compound	space group	case	theory	remark	result	experiment
CaAu2Si	Cmcm	-	r²SCAN	-	CIE L* 72; a* coordinate in CIELAB color space 0.00; colour coordinate b* -6; CIE 1976 a,b chroma 6	-
FeCo4Pd	P3m1	-	EAM (force field)	-	softest optical mode frequency at q = 0 (negative if unstable) 54.73 cm^-1	-
C28H28P6	P-1	-	r2SCAN+rVV10	-	electron band mass 2.10 m_0	-
ordered Rb2Zr0.5Ti0.5P2	I222	-	r²SCAN	-	cell volume per atom 33.4 Å³ per atom	-
BaPdSi	P21/c	-	r²SCAN	-	N(EF) 0.37 per eV per atom	-
Hf6CuAg5	Cmm2	-	HSE06	-	average DOS within approximately ±0.4 eV of the Fermi level 0.428 states/eV per atom	-
a-La0.2Al0.2O0.6	-	silicon replacing oxygen, average over sites	HSE06	this method failed its lab check; a learned potential made the glass	(−1/−2) charge transition level above the VBM 3.80 eV; (−1/−2) charge transition level below the CBM 1.47 eV; (+2/0) charge transition level above the VBM 3.94 eV; (+2/0) charge transition level below the CBM 1.33 eV; (0/−2) charge transition level above the VBM 4.13 eV; (0/−2) charge transition level below the CBM 1.14 eV	-
ordered Hf0.5Ti0.5P	P-3m1	-	r²SCAN	-	shear modulus of elasticity 93.6 GPa; modulus of elasticity in tension 231 GPa; Poisson's ratio ν 0.24; ρ_calc 7.14 g cm⁻³; hydrostatic bulk modulus 145 GPa; universal elastic anisotropy (AU) 0.52	-
Tl2PbBr4	C2/m	-3.6% axial strain in the [100] direction	PET-OMAD-S (machine-learned potential)	-	E_strained − E_unstrained 0.692 meV atom⁻¹; applied uniaxial stress (σ > 0 for tension) -0.164 GPa	-
β-BaCu4S3	-	-	r²SCAN	-	n(Ba 5p) per atom summed over filled states 6.0; barycentre of the filled part of the Ba 5p band referenced to the valence band edge Ev -13.63 eV; n(Cu 3d) per atom summed over filled states 9.8; barycentre of the filled part of the Cu 3d band referenced to the valence band edge Ev -2.73 eV; n(S 3p) per atom summed over filled states 5.1; barycentre of the filled part of the S 3p band referenced to the valence band edge Ev -4.17 eV	-
V2O5(001) [P21/m]/Rb2Te(111) [Fm-3m] stack	-	-	r2SCAN+rVV10 with HSE06 band edges	-	band offset VBM(V2O5) − VBM(Rb2Te) -2.34 eV; band offset CBM(V2O5) − CBM(Rb2Te) -2.02 eV	-
KBrI6	R-3m	-	PBEsol	-	calculated minimum direct band gap 1.088 eV	-
Rb3Pm3PaS8	R-3m	-	r2SCAN+rVV10	-	closest Pa–S contact distance 2.75 Å; closest Pm–S contact distance 2.83 Å; closest Rb–S contact distance 3.34 Å	-
Nb(111) [Im-3m]/MnTiO3(0001) [R-3] interface	-	-	r2SCAN+rVV10 with HSE06 band edges	this method failed a lab check: a barrier's change between two metals on one substrate	electron injection barrier 0.720 eV; hole injection barrier 2.64 eV	-
Pr2Be2GeO7	P-421m	-	r²SCAN	signs depend on the cell's orientation	lattice contribution to the linear electro-optic coefficient r63 -0.06 pm/V; lattice contribution to the linear electro-optic coefficient r41 0.05 pm/V	-
Sc4Hf2C4NBr	P-3m1	-	r²SCAN	-	ρ_calc 6.74 g cm⁻³; energy relative to competing phases 101 meV atom⁻¹; cohesive energy of the solid 6.61 eV per atom; electronic density of states at the Fermi level N(EF) 0.07 per eV per atom	-
actinium chloride (AcCl3)	P63/m	zirconium replacing actinium	HSE06	-	(+1/0) charge transition level above the VBM 3.34 eV; (+1/0) charge transition level below the CBM 3.03 eV; (0/−1) charge transition level above the VBM 4.99 eV; (0/−1) charge transition level below the CBM 1.38 eV; (−1/−2) charge transition level above the VBM 6.07 eV; (−1/−2) charge transition level below the CBM 0.30 eV	-
Al2TeSe2	I41md	Se on Te's site, in the growth that favours it most	r2SCAN+rVV10 with HSE06 band edges	-	ΔEf(q = +1) with the Fermi energy at the VBM 0.02 eV; ΔEf(q = 0) with the Fermi energy at the VBM 0.17 eV; ΔEf(q = -1) with the Fermi energy at the VBM 3.37 eV	-
KPrS2	R-3m	-	GW (G0W0 from r2SCAN)	4f levels left out	calculated Eg (direct) 4.37 eV; quasiparticle residue at the top of the valence band 0.77; QP weight at the CBM 0.81	-
SrIrAl	P4/nmm	-	r²SCAN	-	unscreened Drude plasma frequency ħω_p 3.55 eV; minimum unscreened plasma energy over polarizations 1.96 eV; lowest plasmon excitation energy 6.22 eV; quasi-static Q_LSPR (−ε1/ε2) at 633 nm 0.01; αs (opaque sample) 41 %; T_lum (film thickness 10 nm) 27 %	-
Pb2CaB6O12	R-3	-	PBEsol	-	E_onset (α = 10 μm⁻¹) 4.898 eV; 589 nm reflectivity 10.55 %; index of refraction at 589 nm 1.962; extinction coefficient at 589 nm 0.000; index of refraction at 193 nm 2.311; extinction coefficient at 193 nm 1.069	-
Y3Zr2N4	P-3m1	-	r2SCAN+D4	-	sliding barrier ΔE_slide 6.08 meV/Å²; sliding energy barrier (higher value if there are two interlayer gaps) 6.08 meV/Å²	-
monolayer Bi2Se3 on MoSi2(110)	-	-	r2SCAN+rVV10 with HSE06 band edges	the sheet didn't stay whole; this method failed a lab check: a barrier's change between two contacts, against spectra	hole injection barrier 1.695 eV	-
BaIn2Se4	Cccm	-	HSE06	-	calculated Eg (direct) 2.83 eV; bandgap calculated with spin–orbit coupling (SOC) 2.68 eV; calculated Eg^dir (with SOC) 2.68 eV	BaIn2Se4 (Fddd): band gap 2.62 eV (single crystal, 11 K, optical energy gap)
RuRh2Pd2	P-3m1	-	r²SCAN	-	bulk modulus B 242 GPa	-
Ti3Rh2Pd2	C2/m	-	r²SCAN	-	unscreened Drude plasma frequency ħω_p 2.82 eV; minimum unscreened plasma energy over polarizations 2.56 eV; lowest plasmon excitation energy 11.39 eV; αs (opaque sample) 42 %; T_lum (film thickness 10 nm) 17 %; spectral extent of optical hyperbolicity 0.00 eV	-
Sn5TeS4	C2/m	-	r2SCAN+rVV10	-	bandgap calculated with spin–orbit coupling (SOC) 0.00 eV	-
BaAg2NpBr8	P-1	-	r2SCAN+U	-	barycentre of the filled part of the Np 5f band referenced to the valence band edge Ev -1.89 eV; n(Br 4p) per atom summed over filled states 5.4; barycentre of the filled part of the Br 4p band referenced to the valence band edge Ev -2.24 eV	-
a-Ge30Sb8Se35Te27	-	-	r2SCAN+rVV10	a learned potential made the glass	density d 4.95 g cm⁻³	-
L12 Cu3Au	Pm-3m	(110) surface, ending in CuAu over 2 Cu	r²SCAN	-	electron work function 4.74 eV	-
KCuO2(010) [Cmcm]/BaAl2O4(0001) [P6322] stack	-	-	r2SCAN+rVV10 with HSE06 band edges	-	band offset VBM(KCuO2) − VBM(BaAl2O4) -0.93 eV; band offset CBM(KCuO2) − CBM(BaAl2O4) -3.62 eV	-
Heusler Co2VGa	-	-	PBE	-	E_form -0.30 eV per atom	formation enthalpy -113 kJ/mol (at 298 K, by direct synthesis calorimetry)